First-principles data

According to r2SCAN+rVV10, CaCO3·6H2O [C2/c] has an electron density of states mass of 0.58 m_e, an effective density of conduction states at 300 K of 1.1e+19 per cm³, a distance to the next conduction band of 0.95 eV, a hole density of states mass of 36 m_e, an effective density of valence states at 300 K of 5.3e+21 per cm³ and a distance to the next valence band of 0.00 eV.
According to r2SCAN+rVV10, triclinic C26H24CoN10O4S4 [P-1] has a volume of 10.3 Å³ per atom.
According to HSE06, triclinic V2SiO5 [P-1] has a computed least direct gap of 3.04 eV.
According to r²SCAN, orthorhombic NbSi [Pnma] has an interband ε2 (3 eV) of 14 and an interband ε2 (5 eV) of 10.
At the HSE06+D3 level, monoclinic C10H10Br4N2Pt [C2/m] shows a computed band gap of 1.76 eV.
According to r2SCAN+U, monoclinic RbTl2VF6 [P21/c] has a Curie temperature of 0.46 K, a mean field temperature of 0.58 K, a Curie Weiss temperature of 0.58 K, a magnon bandwidth of 0.24 meV, a spin wave stiffness of 1.0 meV Å² and an exchange stiffness of 0.00 pJ/m.
According to r²SCAN, orthorhombic Ca2LaZn4 [Immm] has an interband ε2 (0.5 eV) of 89, an interband ε2 (0.75 eV) of 60, an interband ε2 (1 eV) of 34, an interband ε2 (1.25 eV) of 24, an interband ε2 (1.5 eV) of 21 and an interband ε2 (2 eV) of 9.9.
At the r²SCAN level, YVFe4 [F-43m] shows an electrons per atom (filled shells, Y 4d) of 2.6, a band centre from the Fermi level (filled shells, Y 4d) of -2.54 eV, an electrons per atom (filled shells, V 3d) of 3.8, a band centre from the Fermi level (filled shells, V 3d) of -2.03 eV, an electrons per atom (filled shells, Fe 3d) of 6.8 and a band centre from the Fermi level (filled shells, Fe 3d) of -2.62 eV.
According to r²SCAN, hexagonal ZnTe [P6422] (+2.25% [0001] uniaxial strain, lateral dimensions fixed) has a computed smallest direct gap of 1.038 eV. As measured, unstrained ZnTe (F-43m) has a band gap of 2.39 eV (2 K).
At the r²SCAN level, monoclinic Cs4Pu3Si4O17 [C2/m] shows a nearest neighbours (Si–O) of 1.62 Å, a nearest neighbours (Pu–O) of 2.05 Å and a nearest neighbours (Cs–O) of 2.98 Å.
At the r2SCAN+rVV10 level, trigonal BaSrPbBr6 [P-31c] shows a field gradient Vzz (Ba) of 2.60 ×10²¹ V/m², a field gradient's asymmetry (Ba) of 0.00, a quadrupole coupling size (Ba) of 14.8 MHz, a highest NQR line (Ba) of 7.42 MHz, a field gradient Vzz (Sr) of 0.80 ×10²¹ V/m² and a field gradient's asymmetry (Sr) of 0.00.
According to r2SCAN+rVV10, Cu(111) on AlF3(01−12) (rhombohedral trifluoride structure) (remark: this method failed a lab check: a work of adhesion's change between two substrates) has a work of separation of 0.38 J/m², a work of adhesion (at most twice the metal's surface energy) of 0.38 J/m² and a contact angle of 143 degrees.
At the r²SCAN level, η-AuSn4 [Ccce] shows a net moment of 0.00 μB per atom.
At the r²SCAN level, orthorhombic Y3Ir2Si2 [Cmcm] shows an absorption of a small sphere in water (400 to 700 nm) of 16 μm²/μm³ and an absorption of a small sphere in water (700 to 1350 nm) of 5.7 μm²/μm³.
According to r2SCAN+rVV10, the CdCN2(01-12) [R-3m]/SrTiO3(100) [Pm-3m] interface has a work of separation of 1.08 J/m², a shortest distance across of 2.21 Å and an interface dipole of -0.49 eV.
According to r2SCAN+rVV10, C12H33F12N6NaO12Si2 [P-1] has an electron mass (along a) of 2.9 m_e.
At the PBEsol+DMFT at 600 K with a fixed double counting level, monoclinic Pd5Ge [C2/m] shows a magnetic ions' share of the states at the poorer edge of the gap by DMFT, taken as 0 if there is no gap or a wide band sets it of 0.00 %.
According to PET-OMat-S (machine-learned potential), Mg2PbSnS4 [P2/m] has an energy of formation of -0.90 eV per atom.
At the r2SCAN+rVV10 level, tetragonal YCoB [P4/nmm] shows a computed layer band gap of 0.00 eV.
According to r2SCAN with HSE06 band edges, N incorporated on the As sublattice in monoclinic Ti2Rh2SbAs [Pm] (Wyckoff position 1a (0.25, 0, 0.24)) has a zero phonon line (hole capture at charge -2) of 0.80 eV, a relaxation energy (hole capture at charge -2) of 0.16 eV, a mean phonon energy (hole capture at charge -2) of 22 meV, a lower bound on the Huang Rhys factor (hole capture at charge -2) of 6.9, a classical barrier to nonradiative capture (hole capture at charge -2) of 0.66 eV and an emission peak if radiative (hole capture at charge -2) of 0.64 eV.
At the r²SCAN level, hexagonal TmMgGa [P-62m] shows a width of hyperbolic range of 0.00 eV and a mean interband ε2 from 800 to 2500 nm of 37.
At the WC level, cubic InBi [Fm-3m] shows a computed band gap of 0.00 eV.
According to r2SCAN+rVV10, rhombohedral Rb4Pu3SbTe8 [R-3m] has a computed band gap with spin-orbit coupling of 0.73 eV.
According to r2SCAN+rVV10, orthorhombic K2AuTaSe4 [Fddd] has a computed least direct gap of 2.05 eV and a computed band gap with spin-orbit coupling of 2.03 eV.